scheelite-type UGeO4: theory against experiment

### Lattice constant c
| source | value | notes |
|---|---|---|
| PBEsol | 10.98 Å | calculated |
| expt. | 11.23 Å | scheelite |
| expt. | 11.226 Å | diffraction |

### Lattice constant a
| source | value | notes |
|---|---|---|
| PBEsol | 5.088 Å | calculated |
| expt. | 5.08 Å | scheelite |
| expt. | 5.084 Å | scheelite |

### Volume
| source | value | notes |
|---|---|---|
| PET-OMat-S+D3(BJ) (machine-learned potential) | 12.12 Å³/atom | calculated |
| PBEsol | 11.84 Å³/atom | calculated |
| r2SCAN+U | 12.24 Å³/atom | calculated |
| MACE-MPA-0 (machine-learned potential) | 12.24 Å³/atom | calculated |
| r2SCAN | 12.11 Å³/atom | calculated |
| expt. | 12.09 Å³/atom | diffraction |